DFT results

compound & symmetry & system & functional & remark & surface IP [eV] & expt. \\
\hline
BaMg2Ti2O7 & Imm2 & (010) surface, ending in O over 2 Mg, from the bulk band edges & DFT (r2SCAN) & - & 6.07 & - \\
LaSbTe3 & Pnma & (100) surface & r²SCAN+rVV10 & - & 5.13 & - \\
NaAsS$_{2}$(100) & C2/c, #15 & 13.2 Å film & TASK & - & 5.10 & - \\
ScMoF$_{6}$(100) & Fm$\bar{3}$m, #225 & outermost layer half a layer of F, subsurface ScMoF$_{4}$ and 2 F, from the bulk band edges & hybrid DFT (HSE06) & - & 7.87 & - \\
marrite (AgPbAsS$_{3}$) & - & (001) surface, 3.6 Å film & DFT (r2SCAN) & - & 5.28 & - \\
Ba$_{3}$Cr$_{2}$MoO$_{9}$(10$\bar{1}$0) & P6$_{3}$/mmc, #194 & outermost layer 2 O, subsurface Ba$_{2}$Cr$_{2}$O$_{2}$, from the bulk band edges & hybrid DFT (HSE06) & - & 5.17 & - \\
Tl$_{2}$ReCl$_{6}$(111) & Fm$\bar{3}$m, #225 & 11.2 Å film & hybrid DFT (HSE06) & not the ground state & 6.80 & - \\
AuP$_{10}$(100) & P$\bar{1}$, #2 & outermost layer 2 P, subsurface 2 P and AuP, from the bulk band edges & r²SCAN+rVV10 & - & 4.98 & - \\
NaAg3O2 & Ibam & (011) surface, ending in half a plane of Na over O, from the bulk band edges & DFT (r2SCAN) & - & 4.00 & - \\
LaBN$_{2}$(1$\bar{1}$0) & P$\bar{1}$, #2 & outermost layer half a layer of N, subsurface B, from the bulk band edges & DFT (r2SCAN) & - & 4.33 & - \\
Ca2AlTaO6 & P21/c & (10-1) surface, ending in 2 O over O, from the bulk band edges & hybrid DFT (HSE06) & - & 7.64 & - \\
SnS & I4/m & (100) surface, 11.1 Å film & r²SCAN+rVV10 & - & 5.38 & SnS (orthorhombic (GeS-type, Pnma)): surface ionisation energy 4.87 eV ((100) face, XPS secondary cut-off) \\